Calculated properties

Compound	Symmetry	System	Theory	Remark	Result	measured
Al3 Cu2 Hf3 Ir1	P-62m, no. 189	-	r²SCAN	-	plasma frequency 3.22 eV; root-mean-square Fermi velocity 3.33 ×10⁵ m/s; ρ_0 × λ 17.2 ×10⁻¹⁶ Ω m²; ħω_p,min 2.70 eV; largest principal plasma frequency 4.06 eV; figure of merit ρλ along the optimal transport axis 11.8 ×10⁻¹⁶ Ω m²	-
Ca2 O3 Sc1	Immm, no. 71	-	r2SCAN+rVV10	-	interfacial adhesion work W_adh with Mg(0001) at the r²SCAN+rVV10 level 1.30 J/m^2; interface energy with Mg(0001) (r2SCAN+rVV10) 0.23 J/m^2; wetting ratio with the magnesium (0001) surface calculated using r2SCAN with the rVV10 van der Waals correction 0.92	-
Ga2(HPO3)3	P63/m	-	r²SCAN	-	G-modulus 22.7 GPa; elastic modulus (E) 56.0 GPa; Poisson ratio 0.23; ρ_calc 3.18 g/cm3; bulk modulus 29.9 GPa; universal elastic anisotropy index 2.3	-
Nb1 Pd4 V1	C2/m, no. 12	-	r²SCAN	-	worst-axis ρ_0λ 27.4 ×10⁻¹⁶ Ω m²	-
ordered Cd0.5Hg0.5S	P3m1, no. 156	-	PBEsol	-	wavenumber of the lowest-lying optical phonon at the Brillouin zone centre (negative if imaginary) 23.41 cm-1	-
cassiterite (SnO2)	-	-	r²SCAN	-	cell volume per atom 12.1 Å^3/atom	volume = 11.91 Å³/atom (diffraction)
C16H16O5S	P-1	-	HSE06	-	computed min. direct gap 3.80 eV; computed band gap with SOC 3.80 eV	-
As1 Co1 O4	I41md, no. 109	electrons	HSE06 with spin–orbit coupling	-	Seebeck coefficient α for a doping density of 1e+18/cm³ at 300 K -394 uV/K; Seebeck coefficient α for a doping density of 1e+19/cm³ at 300 K -203 uV/K; Seebeck coefficient α for a doping density of 1e+20/cm³ at 300 K -63 uV/K; Seebeck coefficient α for a doping density of 1e+21/cm³ at 300 K -59 uV/K	-
LuSi3 on amorphous ZrO2	-	-	r2SCAN with HSE06 band edges	a learned potential made the glass; doubtful	Schottky barrier Φ_p 4.118 eV	-
TaRhIrGa	I-4m2	-	r²SCAN	metallic, and in good metals electrons carry most of the heat	ratio of bulk to shear moduli (K/G) 2.77; v_l 5.02 km s⁻¹; S-wave velocity V_S 2.48 km s⁻¹; average sound velocity 2.78 km s⁻¹; Debye temperature θ_D 337 K; minimum lattice thermal conductivity 0.92 W/(m K)	-
Ag2 Ge1 La1 Sn1	I4mm, no. 107	119Sn Mössbauer spectrum	r²SCAN	-	Sn IS vs. CaSnO3 or SnO2 1.78 mm/s; quadrupole splitting ΔE_Q of Sn -0.69 mm/s; main component V_zz of the EFG tensor at Sn 8.30 ×10²¹ V/m²; (V_xx − V_yy)/V_zz at the Sn site 0.00	-
Bi1 Ga1 Ir2 S6	P21/m, no. 11	-	r2SCAN shifted to the HSE06 gap	-	computed offset of the absorption onset above the band gap 0.36 eV; energy at which direct absorption first reaches 10 per micrometre 2.38 eV; linear absorption coefficient (direct transitions, 589 nm) 2.5 per μm; theoretical maximum power conversion efficiency of a 0.5 μm thick solar cell from direct absorption 17.7 %	-
La2AuAs2O	C2/m	-	r²SCAN	-	smallest arsenic–arsenic separation d_min 2.43 Å; nearest-neighbour bond length d(La–O) 2.43 Å; nearest-neighbour bond length d(Au–As) 2.52 Å	-
Cd1 K1 Li1 S2	P3m1, no. 156	-	r²SCAN	-	nearest-neighbour bond length d(Li–S) 2.48 Å; nearest-neighbour bond length d(Cd–S) 2.50 Å; nearest-neighbour bond length d(K–S) 3.17 Å	-
Cl4 Ge2 H2	P21/c, no. 14	-	r2SCAN+D3(BJ)	-	ρ_calc 2.555 g/cm3; average nearest-neighbor distance 1.834 Å; a-axis lattice constant 7.145 Å; unit-cell parameter b 6.629 Å; cell parameter along the c axis 8.219 Å; lattice angle β of the conventional cell 105.2 deg	-
Ba1 Ga1 O5 U1	C2/c, no. 15	-	r2SCAN+U	-	ΔH_f -3.09 eV atom⁻¹	-
Al1 Ca1 F6 Li1	P-31c, no. 163	-	AM05	-	shear modulus of a randomly oriented polycrystal 36.5 GPa; Young's modulus (isotropic average) 92.6 GPa; effective isotropic Poisson ratio 0.268; elastic stiffness constant C11 112 GPa; elastic stiffness constant C12 38.6 GPa; elastic stiffness constant C13 48.2 GPa	Young's modulus = 110 GPa (single crystal)
C1 N1 Sc4 Sn2	P-3m1, no. 164	-	r²SCAN	-	real dielectric function ε_1(633 nm) -1.4; dielectric loss factor ε″ at 633 nm wavelength 18	-
Ag1 In5 S8	F-43m, no. 216	In-on-S antisite (InS), crystallographic site 16e, x/a = 0.38, y/b = 0.38, z/c = 0.38	r2SCAN with HSE06 band edges	further charges may be stable	ε(3+/2+) − E_v 0.85 eV; E_c − ε(3+/2+) 0.10 eV; ε(2+/+) − E_v 0.90 eV; E_c − ε(2+/+) 0.05 eV; ε(+/0) − E_v 0.94 eV; E_c − ε(+/0) 0.01 eV	-
SrCa5Cd4	P4/mmm	-	r²SCAN	-	nearest-neighbour bond length d(Ca–Cd) 3.29 Å; smallest strontium–strontium separation d_min 3.86 Å	-
Al2 Ca2 O5	Fmmm, no. 69	O vacancy (VO), 8f site at (0.25, 0.25, 0.25)	DD-RSH-CAM	further charges may be stable	ε(2+/+) − E_v 4.30 eV; E_c − ε(2+/+) 2.66 eV; ε(+/0) − E_v 5.08 eV; E_c − ε(+/0) 1.88 eV	-
Pd8CuSi2	C2/m	-	r²SCAN	-	interband contribution to ε_2 at 3 eV 10; interband contribution to ε_2 at 5 eV 5.3	-
Cd2 Cu1 Ga1 S4	I-42m, no. 121	-0.5% [001] uniaxial strain	PBEsol0	-	computed E_g (direct) 2.482 eV	-
LiPaI4	C2/m	-	r2SCAN+rVV10	-	intralayer electron effective mass 1.0 m₀; m_e* (DOS) 2.0 m₀; conduction band effective density of states N_c at 300 K 7.1e+19 cm^-3; E(next same-spin CB) − E(lowest CB) 0.12 eV; separation between E_c↑ and E_c↓ 0.22 eV; effective mass of a hole (m*_h) 4.3 m₀	-
H4 O4 P2 Sr1	C2/c, no. 15	-	HSE06	-	computed min. direct gap 7.14 eV; computed band gap with SOC 7.02 eV	-
Y2CuGe6	Amm2	-	r²SCAN	-	Y-4d N(E_F) per eV per Y atom 0.30; Cu-3d N(E_F) per eV per Cu atom 0.067; Ge-4s N(E_F) per eV per Ge atom 0.024; Ge-4p N(E_F) per eV per Ge atom 0.17	-
Ag3 Al1 Sc3 Se8	R-3m, no. 166	-	r²SCAN	-	main component V_zz of the EFG tensor at Ag -1.81 ×10²¹ V/m²; (V_xx − V_yy)/V_zz at the Ag site 0.48; main component V_zz of the EFG tensor at Sc 1.03 ×10²¹ V/m²; (V_xx − V_yy)/V_zz at the Sc site 0.34; size of the Sc NMR quadrupolar coupling C_Q 5.48 MHz; highest Sc NQR frequency 1.16 MHz	-
S1 Sc4 Se1 Te2	R3m, no. 160	1/1 superlattice	HLE17	-	DOS within ~0.4 eV of E_F 0.593 states/eV per atom	-
Se5 Sn1 Sr2	P21212, no. 18	-	r2SCAN+rVV10	-	hole effective mass along b 3.4 m₀; hole effective mass along [001] 5.3 m₀; hole effective mass along a 6.5 m₀	-
Ge1 Se3 Sr2	C2/c, no. 15	-	r2SCAN+rVV10	-	n(Ge 4s) per atom summed over filled states 1.9; normalized first moment of the occupied Ge 4s projected density of states about the VBM -6.15 eV; n(Ge 4p) per atom summed over filled states 1.9; n(Se 4p) per atom summed over filled states 5.1; normalized first moment of the occupied Se 4p projected density of states about the VBM -1.68 eV	-
NbV2Ga	P4/mmm	-	r2SCAN with spin–orbit coupling	-	magnetocrystalline anisotropy K -0.23 MJ/m³; magnetic anisotropy ΔE -0.044 meV per magnetic atom	-
ordered Sr0.5Ca0.5O	P4/mmm, no. 123	under 2 GPa	rigid-ion Morse (force field)	-	wavenumber of the lowest-lying optical phonon at the Brillouin zone centre (negative if imaginary) 123.7 cm-1	-